{"compound": "rock-salt ZnS", "space_group": "Fm-3m", "method": "PBEsol", "Hill shear modulus [GPa]": 51.13, "VRH-averaged elastic modulus E [GPa]": 131.1, "energy difference ΔE with respect to the zincblende phase [meV atom⁻¹]": 270.9, "Voigt-Reuss-Hill Poisson ratio ν_VRH": 0.281, "longitudinal wave velocity of the polycrystalline aggregate [km s⁻¹]": 5.734, "transverse elastic wave velocity in the polycrystal [km s⁻¹]": 3.162, "measured": "ZnS (F-43m): longitudinal speed of sound 5.4 km/s (from the elastic moduli and density); ZnS (cubic, F-43m): shear modulus 31.5 GPa; ZnS (phase not stated): Young's modulus 75 GPa (polycrystal, CVD), Poisson's ratio 0.31 (ceramic, 293 K, polycrystal average computed from measured single-crystal data); ZnS (sphalerite, F-43m): transverse speed of sound 2.56 km/s"}
{"compound": "L12 Pt3Sn", "space_group": "Pm-3m", "method": "PET-OMAD-S (machine-learned potential)", "Hill shear modulus [GPa]": 61.08, "VRH-averaged elastic modulus E [GPa]": 166.7, "c11 [GPa]": 269.4, "c12 [GPa]": 173.2, "c44 [GPa]": 71.64, "Voigt-Reuss-Hill Poisson ratio ν_VRH": 0.365}
{"compound": "rhombohedral In₈PAs₇", "space_group": "R3", "system": "-0.75% uniaxial strain along [1-100]", "method": "PBE", "volume per atom [Å³/atom]": 27}
{"compound": "monoclinic Li₅InO₄", "space_group": "P2/m", "method": "r2SCAN+rVV10", "volume per atom [Å³/atom]": 9}
{"compound": "trigonal LiCu₂Zn₂Al", "space_group": "P-3m1", "method": "PET-OMAD, quasi-harmonic to first order, on a structure that the potential relaxed and DFT didn't", "orientationally averaged coefficient of linear thermal expansion α at 300 K from a machine-learned interatomic potential [ppm/K]": 22.8, "α_a(300 K) from a machine-learned interatomic potential [ppm/K]": 21.4, "α_b (300 K, MLIP) [ppm/K]": 21.4, "MLIP-predicted c-axis CTE at 300 K [ppm/K]": 25.5}
{"compound": "orthorhombic MoNi₂B", "space_group": "Cmcm", "method": "a learned potential, quasi-harmonic to first order, on a structure that the potential relaxed and DFT didn't", "MLIP-predicted c-axis CTE at 300 K [ppm/K]": 15.2}
{"compound": "trigonal CsAu₃Te₂", "space_group": "P-3m1", "method": "SCAN", "E_f [eV per atom]": -0.5}
{"compound": "BaMgSnS4", "space_group": "I-4", "method": "PBE", "theoretical density [g/cm3]": 3.37, "E_coh [eV per atom]": 3.90}
{"compound": "Nb3Os", "space_group": "P4/mmm", "method": "r²SCAN", "minimum over directions of the r2SCAN phonon-limited resistivity ρ at 300 K [uOhm cm]": 6.37, "resistivity ratio of the least conductive to the most conductive direction at the r2SCAN level": 1.21, "resistivity due to phonon scattering at 77 K, calculated with Ziman's formula [uOhm cm]": 0.80, "temperature coefficient of the phonon-limited resistivity at 300 K in r2SCAN [% per K]": 0.38, "Drude relaxation time at 300 K (r2SCAN) [fs]": 18.4, "ħω_p (r²SCAN) [eV]": 6.28}
{"compound": "orthorhombic NiPdGe₂", "space_group": "Pmc2₁", "method": "r²SCAN", "theoretical density [g/cm3]": 8.76, "formation energy with respect to competing phases [meV atom⁻¹]": 12, "E_coh [eV per atom]": 4.46, "DOS at the Fermi level [per eV per atom]": 0.27}
{"compound": "triclinic P₄TeS₄", "space_group": "P-1", "method": "r2SCAN+D4", "calculated min. direct gap [eV]": 1.58}
{"compound": "tetragonal barium indium tantalate", "space_group": "P4/mmm", "method": "r²SCAN", "E_f [eV per atom]": -2.9}
{"compound": "tetragonal SrCd₂In₂", "space_group": "I4/mmm", "method": "r²SCAN", "theoretical density [g/cm3]": 6.56, "E_coh [eV per atom]": 2.13, "DOS at the Fermi level [per eV per atom]": 0.39}
{"compound": "orthorhombic NdRu₂B₂", "space_group": "Fddd", "method": "PBEsol", "average linear CTE at 300 K from full quasi-harmonic PBEsol calculations [ppm/K]": 5.1, "proportion of the expansion from γ > 0 modes offset by γ < 0 modes at 300 K in PBEsol [%]": 2, "PBEsol magnitude of the mean linear thermal expansivity at T = 300 K [ppm/K]": 5.0}
{"compound": "trigonal Zn₃Mo₄S₈Cl₆", "space_group": "P312", "method": "an independent-particle absorption spectrum (r2SCAN+rVV10, shifted to HSE06's gap)", "optical anisotropy Δn (589 nm)": 0.981, "n at 589 nm": 3.14, "calculated blueshift of the optical absorption onset from the electronic band gap [eV]": 0.00}
{"compound": "orthorhombic TaMoN₂", "space_group": "Imm2", "method": "PBEsol", "min. optical phonon freq. at Γ (imag. as negative) [cm^-1]": 200.5, "electron-phonon coupling parameter": 0.528, "mean free path of electrons at 300 K [nm]": 5.645}
{"compound": "orthorhombic lead manganese tungstate", "space_group": "Pnma", "method": "r2SCAN+U", "theoretical density [g/cm3]": 9.02, "formation energy with respect to competing phases [meV atom⁻¹]": -5}
{"compound": "CaPb3Br8", "space_group": "P-43m", "method": "r2SCAN+rVV10", "remark": "without LO-TO splitting", "highest Γ-point phonon frequency [cm^-1]": 171}
{"compound": "rhombohedral ZrHfC", "space_group": "R3m", "method": "SevenNet-l3i5 (machine-learned potential)", "c44 [GPa]": 21.51, "Voigt-Reuss-Hill Poisson ratio ν_VRH": 0.339, "longitudinal wave velocity of the polycrystalline aggregate [km s⁻¹]": 4.467, "transverse elastic wave velocity in the polycrystal [km s⁻¹]": 2.205, "Debye characteristic temperature from elastic data [K]": 284.1}
{"compound": "Na2LiAlF6", "space_group": "R3", "method": "r2SCAN+rVV10", "remark": "without LO-TO splitting", "highest Γ-point phonon frequency [cm^-1]": 599}
{"compound": "cubic LaRhBi", "space_group": "F-43m", "method": "r2SCAN+rVV10", "formation energy with respect to competing phases [meV atom⁻¹]": 80, "DOS at the Fermi level [per eV per atom]": 1.85}
{"compound": "cubic La₄Bi₃", "space_group": "I-43d", "method": "a learned potential, quasi-harmonic to first order, on a structure that the potential relaxed and DFT didn't", "orientationally averaged coefficient of linear thermal expansion α at 300 K from a machine-learned interatomic potential [ppm/K]": 11.1, "mean linear thermal expansion coefficient from 300 to 1000 K predicted by a machine-learning potential [ppm/K]": 11.2, "Grüneisen parameter γ at 300 K (MLIP)": 1.56, "MLIP-predicted isochoric thermal pressure coefficient at 300 K [MPa/K]": 1.92, "α_a(300 K) from a machine-learned interatomic potential [ppm/K]": 11.1, "α_b (300 K, MLIP) [ppm/K]": 11.1}
{"compound": "tetragonal Sc₂AlN₃", "space_group": "I4/mmm", "system": "+3% uniaxial strain along [001]", "method": "PET-OMAD-S (machine-learned potential)", "volume per atom [Å³/atom]": 10}
{"compound": "orthorhombic CdAsP", "space_group": "I2₁2₁2₁", "method": "r2SCAN, on the structure from HSE06, of the electrons alone, at long wavelengths", "r2SCAN refractive index": 3.311, "r²SCAN-calculated refractive index anisotropy Δn": 0.420}
{"compound": "TiW4C5", "space_group": "R3m", "method": "r²SCAN", "theoretical density [g/cm3]": 13.67, "formation energy with respect to competing phases [meV atom⁻¹]": 45, "E_coh [eV per atom]": 7.77, "DOS at the Fermi level [per eV per atom]": 0.20}
{"compound": "orthorhombic CaCd₂V₂O₇", "space_group": "Cmc2₁", "method": "PBE+U", "E_f [eV per atom]": -2.3}
{"compound": "tetragonal AlBN₂", "space_group": "P-4m2", "method": "PBE", "bulk elastic modulus [GPa]": 258}
{"compound": "monoclinic TlNbOF₄", "space_group": "P2₁/c", "method": "HSE06", "calculated VBM–CBM gap [eV]": 5.0}
{"compound": "tetragonal TiHfC₂", "space_group": "P4/mmm", "method": "r²SCAN", "volume per atom [Å³/atom]": 11}
{"compound": "tetragonal Ti₂Rh", "space_group": "I4/mmm", "method": "PBE", "theoretical density [g/cm3]": 7.12, "formation energy with respect to competing phases [meV atom⁻¹]": -100, "E_coh [eV per atom]": 6.05, "DOS at the Fermi level [per eV per atom]": 0.45, "measured": "Ti2Rh (phase not stated): density 6.76 g/cm³"}
{"compound": "orthorhombic YReB₄", "space_group": "Cmmm", "method": "PBE", "volume per atom [Å³/atom]": 10}
{"compound": "trigonal potassium nickel(IV) periodate", "space_group": "P312", "method": "r2SCAN+rVV10", "volume per atom [Å³/atom]": 14}